Computed values

Crystal, Symmetry, System, Theory, Remark, Result, expt.
K3CePa2Te6, C2/m, -, r2SCAN+rVV10, -, cohesive energy 4.29 eV/atom; density 5.64 g/cm³; formation energy with spin-orbit coupling -1.290 eV/atom, -
H2 Li1 O8 P2 V1, P2₁2₁2, -, r2SCAN+U, -, energy above hull 4 meV/atom; density 2.95 g/cm³, -
O2 Se1, P2₁2₁2₁, -, PBEsol, doubtful: two programs disagree under PBEsol, calculated smallest direct gap 3.285 eV, -
Tl2Zn3Cl8, C2/m, -, r2SCAN+rVV10, -, volume 27.6 Å³/atom, -
Ca2 Zn1, I4/mmm, -, r2SCAN, -, states at the Fermi level 0.82 per eV per atom, -
Au2 Ba2 Pd1 Sr2, C2/m, -, r2SCAN, -, volume 36.5 Å³/atom, -
Ca5 F22 Zr3, P2₁2₁2, zinc in an interstitial position (Znᵢ), "r2SCAN, against HSE06's band edges", -, "defect's donor level, below the conduction-band bottom 1.81 eV; defect's acceptor level, above the valence-band top 6.86 eV; defect's deepest level, from the nearer band edge 1.81 eV", -
Au1 Li3, Pm3̄m, -, MS-B86bl, -, density of states within about 0.2 eV of the Fermi level 0.319 states/eV per atom, -
Bi1 Cl6 Cs2 Rb1, P2₁/c, -, r2SCAN+rVV10, -, energy of formation -1.95 eV/atom, -
Cs2La2Ti3O10, Fmm2, -, r2SCAN, -, energy above hull 3 meV/atom; cohesive energy 6.32 eV/atom; density 5.67 g/cm³, -
C13H8I2O, Ccc2, -, r2SCAN+rVV10, -, mean Bader charge (C) 0.02 e; mean Bader charge (H) 0.09 e; mean Bader charge (O) -1.18 e; mean Bader charge (I) 0.12 e, -
"film of hexagonal InN (101̄0) on orthorhombic PbZrO₃ (011), coincidence cell 3", -, -, r2SCAN+rVV10, -, work of separation 1.80 J/m²; shortest distance across 2.09 Å; interface dipole -0.386 eV, -
rock-salt CaO, -, -, BEEF-vdW, without LO-TO splitting, top optical phonon 252 cm-1, highest zone-centre phonon 295 cm⁻¹ (infrared dielectric response)
C1 Lu3 Tl1, Pm3̄m, -, r2SCAN, -, interband ε2 (0.5 eV) 22; interband ε2 (0.75 eV) 17; interband ε2 (1 eV) 14; interband ε2 (1.25 eV) 14; interband ε2 (1.5 eV) 15; interband ε2 (2 eV) 20, -
anatase (TiO₂), -, "manganese in an interstitial position (Mnᵢ), at the allowed chemical potentials that minimize its formation energy", r2SCAN with HSE06 band edges, further charges may be stable, formation energy with Fermi level at valence band top (charge +7) -11.78 eV; formation energy with Fermi level at valence band top (charge +6) -12.22 eV; formation energy with Fermi level at valence band top (charge +5) -11.80 eV; formation energy with Fermi level at valence band top (charge +4) -10.77 eV; formation energy with Fermi level at valence band top (charge +3) -9.14 eV; formation energy with Fermi level at valence band top (charge +2) -5.73 eV, -
Ba3In2P4, C2/c, -, HSE06 + SOC, -, undoped Seebeck coefficient (900 K) 115 μV/K, -
Al1 Ca2 Nb1 O6, I4/m, -, optPBE-vdW, -, energy of formation -3.28 eV/atom, -
Ga1 N4 Ta1 Zn2, Pmn2₁, -, r2SCAN, signs depend on the cell's orientation, Pockels coefficient (r33) 1.58 pm/V; Pockels coefficient (r51) -1.34 pm/V; Pockels coefficient (r13) -1.23 pm/V; Pockels coefficient (r23) -1.19 pm/V; Pockels coefficient (r42) -1.15 pm/V, -
F4 K1 Pr1, Pnma, -, r2SCAN, -, mean phonon frequency (K) 143 cm-1; mean phonon frequency (Pr) 154 cm-1; mean phonon frequency (F) 265 cm-1, -
C₁₅H₁₆O₂, P2₁, -, r2SCAN+rVV10, -, volume 7.9 Å³/atom, -
O1 Sr2 Te1, P4/nmm, under 2 GPa pressure, PBEsol, -, hole mass (harmonic mean over directions) 0.594 m_e; median energy of the optical transitions 5.425 eV, -
Br6 Li1 Re1 Tl1, P3̄1c, -, r2SCAN+rVV10, -, volume 31.0 Å³/atom, -
1T-ZrS₂, -, -, r2SCAN+rVV10, -, elastic constant (C11) 143 GPa; elastic constant (C12) 28.5 GPa; elastic constant (C13) 8.5 GPa; elastic constant (C33) 36.7 GPa; elastic constant (C44) 9.9 GPa; elastic constant (C14) -2.9 GPa, -
As1 Sc1 Se1, I4/mmm, -, r2SCAN, -, absorption of a small sphere in water (400 to 700 nm) 15 μm²/μm³; absorption of a small sphere in water (700 to 1350 nm) 6.0 μm²/μm³, -